According to PBEsol, L10 NbIr has an isotropic shear modulus of 117 GPa, an isotropic Young's modulus of 307 GPa, an isotropic Poisson's ratio of 0.319, an elastic constant C11 of 473 GPa, an elastic constant C12 of 147 GPa and an elastic constant C13 of 211 GPa. As measured, it has a Young's modulus of 268 GPa (L1_0).
According to r²SCANh, α-aluminium oxide hydroxide has an isotropic shear modulus of 124 GPa, an isotropic Young's modulus of 294 GPa, an isotropic Poisson's ratio of 0.189, an elastic constant C11 of 351 GPa, an elastic constant C12 of 97.3 GPa and an elastic constant C13 of 72.3 GPa. Experimentally, AlO(OH) (Pnma) has a shear modulus of 117.2 GPa (by Brillouin spectroscopy, on a single crystal).
According to vdW-DF3-opt2, tetragonal spinel manganomanganic oxide has an isotropic shear modulus of 42.2 GPa, an isotropic Young's modulus of 114 GPa, an isotropic Poisson's ratio of 0.356, an elastic constant C11 of 241 GPa, an elastic constant C12 of 95.7 GPa and an elastic constant C13 of 99.5 GPa.
At the revPBE level, delafossite copper(I) chromite shows an isotropic shear modulus of 51.9 GPa, an isotropic Young's modulus of 139 GPa, an isotropic Poisson's ratio of 0.337, an elastic constant C11 of 190 GPa, an elastic constant C12 of 65.5 GPa and an elastic constant C13 of 121 GPa. In the lab, CuCrO2 (R-3m) shows a C11 of 242 GPa (experimental value quoted from Aktas et al.).